{"compound": "Co₇GeSi₆", "space_group": "P4/mmm, no. 123", "method": "GGA-PBEsol", "unit-cell parameter a [Å]": 2.718, "cell length c [Å]": 20.22, "ρ [g cm⁻³]": 7.263, "mean distance to the closest neighbouring atom [Å]": 2.384}
{"compound": "Ta₃Ag₂", "system": "(110)-oriented slab, thickness ≈ 7 Å", "method": "GGA-PBEsol", "unit-cell parameter a [Å]": 4.727, "lattice parameter b [Å]": 15.37, "mean distance to the closest neighbouring atom [Å]": 2.745, "separation of the outermost nuclei along the surface normal [Å]": 4.797}
{"compound": "YWN₃", "space_group": "Pm, no. 6", "method": "r2SCAN meta-GGA", "unit-cell parameter a [Å]": 4.048, "lattice parameter b [Å]": 3.618, "cell length c [Å]": 5.563}
{"compound": "Ba2TlNbO6", "space_group": "I4/m", "system": "In substituting for Tl, 1 in 4", "method": "r2SCAN meta-GGA", "unit-cell parameter a [Å]": 5.924, "cell length c [Å]": 8.437, "average of the 6 shortest interatomic distances from the doping site [Å]": 2.184, "relative change in mean atomic volume [%]": -1.032}
{"compound": "F", "space_group": "R3̄m, no. 166", "system": "at a pressure of 4.5 GPa", "method": "r²SCAN+D3(BJ)", "remark": "doubtful", "unit-cell parameter a [Å]": 2.781, "cell length c [Å]": 10.00, "ρ [g cm⁻³]": 2.824, "mean distance to the closest neighbouring atom [Å]": 1.398, "shortest F–neighbor distance in the first coordination shell [Å]": 1.398, "maximum first-shell F–neighbour separation r_max [Å]": 1.398, "expt.": "F2 (solid) at ambient pressure: density = 1.9 g/cm³"}
{"compound": "Zn₈SSe₇", "space_group": "P1, no. 1", "system": "Cd substitutional on Zn (site 3 of 6), 1 in every 24 substituted", "method": "r2SCAN meta-GGA", "unit-cell parameter a [Å]": 6.910, "lattice parameter b [Å]": 7.670, "cell length c [Å]": 7.667, "average of the 4 shortest interatomic distances from the doping site [Å]": 2.609, "relative change in mean atomic volume [%]": 1.025}
{"compound": "Al₇As₅Sb₂", "space_group": "R3m, no. 160", "method": "r2SCAN meta-GGA", "unit-cell parameter a [Å]": 4.115, "cell length c [Å]": 70.71}
{"compound": "V₂Re₇", "space_group": "P3̄m1, no. 164", "system": "-0.8% (0001) biaxial strain", "method": "r2SCAN meta-GGA", "unit-cell parameter a [Å]": 4.302, "cell length c [Å]": 8.012, "ρ [g cm⁻³]": 18.17, "mean distance to the closest neighbouring atom [Å]": 2.604, "shortest V–neighbor distance in the first coordination shell [Å]": 2.579, "maximum first-shell V–neighbour separation r_max [Å]": 2.678}
{"compound": "Y₂O₂BrI", "space_group": "P4mm, no. 99", "method": "r²SCAN+D3(BJ)", "unit-cell parameter a [Å]": 3.878, "cell length c [Å]": 8.760, "ρ [g cm⁻³]": 5.252, "mean distance to the closest neighbouring atom [Å]": 2.575, "avg. distance from Y to its 4 NNs [Å]": 2.232}
{"compound": "Mg₃Pd₂Ag₃", "space_group": "P6̄2m, no. 189", "system": "Mn substitutional on Mg, 1 in every 9 substituted", "method": "r2SCAN meta-GGA", "unit-cell parameter a [Å]": 7.277, "cell length c [Å]": 2.981, "average of the 12 shortest interatomic distances from the doping site [Å]": 2.868, "relative change in mean atomic volume [%]": -0.507}
{"compound": "Mn3Zn11", "space_group": "Immm", "method": "GGA-PBEsol", "unit-cell parameter a [Å]": 2.656, "lattice parameter b [Å]": 11.64, "cell length c [Å]": 12.62, "ρ [g cm⁻³]": 7.521, "mean distance to the closest neighbouring atom [Å]": 2.520, "shortest Zn–neighbor distance in the first coordination shell [Å]": 2.430}
{"compound": "B20 RhSn", "system": "at a pressure of 1.5 GPa", "method": "r2SCAN meta-GGA", "unit-cell parameter a [Å]": 5.144, "ρ [g cm⁻³]": 10.81, "mean distance to the closest neighbouring atom [Å]": 2.694, "shortest Sn–neighbor distance in the first coordination shell [Å]": 2.694, "maximum first-shell Sn–neighbour separation r_max [Å]": 3.191, "relative change in volume ΔV/V_0 [%]": -0.897, "expt.": "RhSn (P213) at ambient pressure: a = 5.13 Å (powder XRD)"}